Calculated properties

tetragonal ZnCdS2 (P-4m2, no. 115) by Stillinger-Weber (force field) => V/N 22.2 A^3/atom
cubic Ta (tantalum) (Im-3m, no. 229) by EAM (force field) => V/N 18.0 A^3/atom [measured: volume = 18.01 Å³/atom (diffraction)]
monoclinic NaNb3O8 (sodium triniobate) (C2/c, no. 15) by r²SCAN => V/N 12.2 A^3/atom [measured: NaNb3O8 (Pmmn): volume = 14.05 Å³/atom (diffraction)]
rhombohedral HgTiO3 (mercury titanate) (R-3c, no. 167) by r²SCAN => V/N 11.4 A^3/atom
orthorhombic Ga2AlSb3 (Imm2, no. 44) by r²SCAN => V/N 29.1 A^3/atom
tetragonal In3AlP4 (P-4m2, no. 115) by GGA-PBE => V/N 24.8 A^3/atom
tetragonal NaB2AsO6 (I41/a, no. 88) by r²SCAN => V/N 10.8 A^3/atom
orthorhombic ZnBe2N2 (Amm2, no. 38) by HSE => V/N 9.2 A^3/atom
orthorhombic Na2AuTl (Pnma, no. 62) by r²SCAN => V/N 24.5 A^3/atom
Ba2BiTaO6 (C2/m) by HSE => V/N 15.7 A^3/atom
cubic Eu2CdZn (Fm-3m, no. 225) by r²SCAN => V/N 27.9 A^3/atom
LiPtAsS2 (Cmc21) by GGA-PBE => V/N 18.7 A^3/atom
PbCuMn2O6 (Cmmm) by r2SCAN+U => V/N 10.9 A^3/atom
SrAg5 (P6/mmm) by rev-vdW-DF2 => V/N 21.9 A^3/atom [measured: volume = 21.29 Å³/atom (diffraction)]
hexagonal LuPt2Al (P63/mmc, no. 194) by r²SCAN => V/N 17.9 A^3/atom
elpasolite Cs2NaYBr6 by LDA => V/N 33.1 A^3/atom [measured: volume = 36.12 Å³/atom (diffraction)]